Calculated properties

r2SCAN+rVV10 shifted to the HSE06 gap predicts that 2H-vanadium disulfide has a refractive index perpendicular to the c axis at 589 nm of 4.09 and a RI at 589 nm (along c) of 3.88.

a hybrid's calculation of manganese's light (HSE06 ΔSCF on r2SCAN+U's structure, scaled to measurement) gives Ca3Al2N4 (C2/c) an emission energy E<sub>em</sub> of Mn²⁺ of 1.546 eV.

r2SCAN+rVV10 predicts that C<sub>4</sub>H<sub>4</sub>O<sub>2</sub> (P-1, triclinic) has an energy above the convex hull of 358 meV atom⁻¹, an atomization energy per atom of 4.87 eV/atom and a mass per unit volume of 1.46 g/cm³.

r²SCAN predicts that η-Ta2N3 (Pnma) has a V/N of 10 Å³/atom.

r²SCAN predicts that ordered Ba<sub>0.5</sub>Sr<sub>0.5</sub>FeC<sub>3</sub> (Fm-3m, cubic) (remark: doubtful) has a lowest ω<sub>opt</sub>(Γ) (< 0 if imaginary) of -34.39 cm⁻¹.

r2SCAN + SOC predicts that n-type carriers in Ba<sub>5</sub>As<sub>2</sub>O<sub>2</sub> (Ima2, orthorhombic) has a maximum power factor per unit relaxation time (PF/τ) at 300 K of 4.2 ×10¹⁰ W/(m K² s), a maximum power factor per unit relaxation time (PF/τ) at 600 K of 12 ×10¹⁰ W/(m K² s) and a maximum power factor per unit relaxation time (PF/τ) at 900 K of 21 ×10¹⁰ W/(m K² s).

r2SCAN+rVV10 gives Cs<sub>2</sub>CuCrSe<sub>4</sub> (Fddd, orthorhombic) a calculated energy gap for the semiconducting spin direction of 1.75 eV.

r2SCAN+rVV10 with HSE06 band edges predicts that substitutional titanium on the vanadium site in beta-vanadium(V) oxide (site multiplicity 2, Wyckoff letter e, coordinates 0.2 0.25 0.4) has an unpaired electron count at charge +2 of 1, an unpaired electron count at charge +1 of 0.00 and an unpaired electron count at charge -1 of 0.00.

r2SCAN+rVV10 shifted to the HSE06 gap gives CsCrP2Se6S (C2) a calculated absorption onset relative to the band gap of 0.07 eV, a direct absorption edge (α = 10 μm⁻¹) of 2.74 eV, a direct absorption coefficient at 589 nm of 0.00 per μm and a theoretical maximum power conversion efficiency of a 0.5 μm thick solar cell from direct absorption of 11.8 %.

Boltzmann equation in r2SCAN+U gives Cs<sub>2</sub>Ni<sub>2</sub>W<sub>3</sub>O<sub>12</sub> (P2<sub>1</sub>3, cubic) (temperature: 300) a mean phonon Γ/ω (r2SCAN+U, 300 K) of 5.9 % and a proportion of κ<sub>lat</sub> carried by intermode tunnelling at 300 K calculated with r2SCAN+U of 63 %.

r²SCAN gives Sc2CuAu2ZnAl2 (P-4m2) a formation energy per atom of -0.6 eV/atom.

r²SCAN predicts that BaSrNb2O6 (Fm-3m) (at 10 GPa) has a lowest ω<sub>opt</sub>(Γ) (< 0 if imaginary) of 63.55 cm⁻¹.

r²SCAN gives beta-silicon triboride a distance between nearest boron atoms of 1.72 Å and a minimum Si–B interatomic distance of 1.98 Å.

r2SCAN+rVV10 predicts that Ag2MgSnTe4 (I-42m) has a phonon free energy at 50 K of 19 meV atom⁻¹, a phonon free energy at 100 K of 11 meV atom⁻¹, a phonon free energy at 200 K of -20 meV atom⁻¹, a phonon free energy at 298 K of -63 meV atom⁻¹, a phonon free energy at 600 K of -236 meV atom⁻¹ and a phonon free energy at 1000 K of -527 meV atom⁻¹.

r2SCAN+rVV10 gives CuInGa<sub>4</sub>Se<sub>8</sub> (P-42m, tetragonal) an electron eff. mass (ab plane) of 0.14 m_0 and an effective mass of electrons along the crystallographic c axis of 0.16 m_0.

r2SCAN+rVV10 predicts that Nb<sub>3</sub>W (Fm-3m, cubic) has a V/N of 17 Å³/atom.